Within r2SCAN meta-GGA, B4 Ta1 Zr1 in P6/mmm, no. 191 is found to have a bulk modulus of 278 GPa. Ca1 Hf1 O6 Y2 in R3, no. 146 was studied in HSE06 hybrid DFT, where its computed least direct gap equals 6.46 eV and its density equals 5.89 g/cm³. Ag1 Bi1 O6 Ti2 in I4mm, no. 107 was studied in r2SCAN meta-GGA, where its volume equals 12.7 Å³/atom. N3 Ta2 V1 in P-62m, no. 189 was studied in GGA-PBE, where its density of states within about 0.2 eV of the Fermi level equals 0.209 states/eV per atom. Al2 Ca1 O6 Te1 in R3, no. 146 was studied in r2SCAN meta-GGA, where its energy of formation equals -2.61 eV/atom. Within r2SCAN meta-GGA, Na2 O7 P2 Zn1 in P42/mnm, no. 136 is found to have a net moment of 0.00 μB/atom. Measurements on unstrained AgInO2 (R-3m) find a volume of 14.63 Å³/atom (diffraction). Within vdW-DF-cx, 3R-AgInO2 (+3% (0001) biaxial strain) is found to have a volume of 15.7 Å³/atom. WI2F6 in C2/m was studied in optB86b-vdW, where its volume equals 23.5 Å³/atom. Pa1 Pt2 Y1 in Pmc21, no. 26 was studied in r2SCAN meta-GGA, where its density equals 13.39 g/cm³, its cohesive energy equals 6.65 eV/atom and its states at Fermi level equals 0.869 per eV per atom. Within GGA-PBEsol, Pa1 Pt1 Sn1 in F-43m, no. 216 is found to have an energy of formation of -0.72 eV/atom. Within r2SCAN meta-GGA, Al3 C2 O2 Sc1 in R-3m, no. 166 is found to have an energy of formation of -1.64 eV/atom. Al1 Mg1 S4 Sc1 in I-4, no. 82 was studied in GGA-PBE, where its density equals 2.18 g/cm³ and its cohesive energy equals 4.41 eV/atom. gamma-TiAl in P4/mmm (+3% biaxial strain in the (001) plane, other dimensions held) was studied in GGA-PBEsol, where its mean distance to the nearest neighbour equals 2.868 Å, its shortest distance from Al to its first shell of neighbours equals 2.868 Å and its longest distance from Al to its first shell of neighbours equals 2.878 Å. Br3 Y2 in C2/m, no. 12 was studied in r²SCAN+D4, where its computed least direct gap equals 0.93 eV. A Na dopant on a Sr site in Li2 Sr1 in Fd-3m, no. 227 (1 of 16 replaced) was studied in GGA-PBEsol, where its density of states within about 0.4 eV of the Fermi level equals 0.777 states/eV per atom. Fr2Ac3SbPo4 in R-3m was studied in the RPA on the volume (on PBEsol's orbitals), where its volume by the RPA equals 45.89 Å³ per atom.